With r2SCAN meta-GGA, we obtain for yttrium nickel borocarbide (I4/mmm) a bulk modulus of 194 GPa. As measured, YNi2B2C (I4/mmm) has a bulk modulus of 201.6 GPa (single crystal, 77 K, from ultrasonic single-crystal elastic constants).
With r2SCAN meta-GGA, we obtain for CoAl2Si2 (C2/m) a bulk modulus of 135 GPa.
Calculations on La5YAs6 (C2/m) with r2SCAN+rVV10 yield a bulk modulus of 73 GPa.
Calculations on CrGeVO6 (P42nm) with r2SCAN+U yield a bulk modulus of 231 GPa.
Calculations on KIn5S8 (C2/m) with r2SCAN meta-GGA yield a bulk modulus of 43 GPa.
With r2SCAN meta-GGA, we obtain for ScVCo2Sb2 (Pmn21) a bulk modulus of 138 GPa.
With r2SCAN meta-GGA, we obtain for TiFeRuIr (F-43m) a bulk modulus of 242 GPa.
With r2SCAN meta-GGA, we obtain for NaZr2N3 (C2/m) a bulk modulus of 175 GPa.
With DFT-LDA, we obtain for W3ZrS8 (P-6m2) a bulk modulus of 67 GPa.
With r2SCAN+U, we obtain for RbCe(SO4)2·H2O (P21/c) a bulk modulus of 34 GPa.
With PBEsol, Reuss's bound at 300 K, on the crystal relaxed again in that, we obtain for beta-gallium oxide a bulk modulus of 163 GPa. Experimentally, it has a bulk modulus of 182.6 GPa (single crystal, resonant ultrasound spectroscopy).
Calculations on Ta4Ni3 (P6/mmm) with r2SCAN meta-GGA yield a bulk modulus of 226 GPa.
With r2SCAN+U, we obtain for Ni4Ta2O9 (P-3c1) a bulk modulus of 192 GPa.
With r2SCAN meta-GGA, we obtain for Zr4InN2 (Cmcm) a bulk modulus of 163 GPa.
With r2SCAN+D3(BJ), we obtain for LaInSe3 (R3m) a bulk modulus of 32 GPa.
With PET-OMAD-S (machine-learned potential), we obtain for Cd5HgS3TeSe2 (Cm) a bulk modulus of 53 GPa.
Calculations on yttrium platinum borocarbide (I4/mmm) with r2SCAN meta-GGA yield a bulk modulus of 216 GPa.
Calculations on Fe5Co3 (Im-3m) with r2SCAN meta-GGA yield a bulk modulus of 206 GPa.
With SevenNet-0 (machine-learned potential), we obtain for Ce6IrO12 (R-3) a bulk modulus of 138 GPa.
With r2SCAN meta-GGA, we obtain for perovskite MnVO3 a bulk modulus of 213 GPa.
Calculations on Ni2IrCu2Zn2 (C2/m) with r2SCAN meta-GGA yield a bulk modulus of 185 GPa.
Calculations on B1 scandium monosulfide with r2SCAN meta-GGA yield a bulk modulus of 107 GPa.
Calculations on Ba3AlSe4Cl (Pnma) with r2SCAN+rVV10 yield a bulk modulus of 39 GPa.
With r2SCAN meta-GGA, we obtain for AgTa7S14 (P63/m) a bulk modulus of 47 GPa.
With r2SCAN meta-GGA, we obtain for Y4Rh9Si5 (R-3m) a bulk modulus of 176 GPa.
With r2SCAN meta-GGA, we obtain for La2Mg3Al (R-3m) a bulk modulus of 44 GPa.
Calculations on BaCrCoP2 (I-4m2) with r2SCAN meta-GGA yield a bulk modulus of 64 GPa.
Calculations on Al3Sb2As (Cm) with MACE-MPA-0 (machine-learned potential) yield a bulk modulus of 56 GPa.
Calculations on Pt2Ta9S6 (P-62m) with r2SCAN meta-GGA yield a bulk modulus of 142 GPa.
Calculations on Ag5Li (Pmmm) with MACE-MPA-0 (machine-learned potential) yield a bulk modulus of 68 GPa.
With GGA-PBEsol, we obtain for NaHgBiF6 (P3) a bulk modulus of 82 GPa.
With r2SCAN+rVV10, we obtain for Mg3TeSe2 (Cc) a bulk modulus of 46 GPa.